First-principles data

Calculations on BaCu4P2 (Cmmm, orthorhombic) with r2SCAN yield an atomic volume of 17.3 A^3/atom. Calculations on Co2In2Si3 (R-3m, rhombohedral) with r2SCAN yield an atomic volume of 16.0 A^3/atom. With r2SCAN, we obtain for LiHgAsO4 (C2) an atomic volume of 14.7 A^3/atom. With r2SCAN, we obtain for Sc3Zr4TaN8 (R-3m, rhombohedral) an atomic volume of 11.5 A^3/atom. With r2SCAN+U, we obtain for Ba6NpO8 (Fm-3m, cubic) an atomic volume of 21.7 A^3/atom. With r2SCAN, we obtain for Ca3Ag4In2 (C2/m, monoclinic) an atomic volume of 24.5 A^3/atom. Calculations on Cu2N2C2SO (Pm, monoclinic) with rev-vdW-DF2 yield an atomic volume of 15.7 A^3/atom. With r2SCAN+rVV10, we obtain for CuSc6Br10 (P-1, triclinic) an atomic volume of 25.9 A^3/atom. Calculations on Hf2CuGe2 (C2/m, monoclinic) with SevenNet-0 (machine-learned potential) yield an atomic volume of 17.0 A^3/atom. Calculations on AgInSe2O8 (C2/m) with PBEsol yield an atomic volume of 14.7 A^3/atom. With PBEsol, we obtain for PdNi3 (I4/mmm, tetragonal) an atomic volume of 11.5 A^3/atom. In the lab, Cu3VS4 (P-43m) shows a volume of 19.59 Å³/atom (diffraction). Calculations on sulvanite Cu3VS4 with HSEsol yield an atomic volume of 19.4 A^3/atom. With r2SCAN, we obtain for SrYAg2 (P4/mmm, tetragonal) an atomic volume of 26.6 A^3/atom. Calculations on SrMg3In (P21/m, monoclinic) with r2SCAN yield an atomic volume of 28.6 A^3/atom. With r2SCAN+rVV10, we obtain for Al5P3AsSb (R3m) an atomic volume of 22.5 A^3/atom. With PBEsol, we obtain for Au2In2Sb (P3m1) an atomic volume of 23.8 A^3/atom. With mBEEF, we obtain for InGa4AlN6 (P3m1, trigonal) an atomic volume of 11.9 A^3/atom. Calculations on CI3F3Sn (C2/m, monoclinic) with r2SCAN+D3(BJ) yield an atomic volume of 31.2 A^3/atom. Calculations on Y2TiPt3Ga4 (P-4m2, tetragonal) with r2SCAN yield an atomic volume of 18.5 A^3/atom. With PBEsol, we obtain for Co3Ni3GeSi5 (Pmm2) (-1.5% biaxial strain in the (001) plane) an atomic volume of 11.1 A^3/atom. Calculations on WRh (Pmma, orthorhombic) ((010)-plane biaxial strain: +2.4%) with HSE06 yield an atomic volume of 14.9 A^3/atom. With SOGGA, we obtain for In2SnPb (I-4m2, tetragonal) (-1% uniaxial deformation along [010]) an atomic volume of 26.6 A^3/atom. In experiments on La3CuGeSe7 (P63), the volume is 25.46 Å³/atom (diffraction). With r2SCAN, we obtain for La3CuGeSe7 (P63, hexagonal) an atomic volume of 26.0 A^3/atom. With PBEsol, we obtain for Pt3Ga2 (R-3, rhombohedral) an atomic volume of 16.5 A^3/atom.